Within a Pourbaix diagram (r2SCAN, with tabulated energies of ions and oxides), monoclinic TlGa3Al4I16 in P2, #3 (pH: 7) is found to have a ΔG_pbx (pH 7, 1.23 V) of 1.97 eV/atom, a proportion of atoms other than O and H forming aqueous or gaseous species at 1.23 V and pH 7 of 67 % and a V(O-containing solid products)/V(parent) at pH 7, E = 1.23 V of 0.3.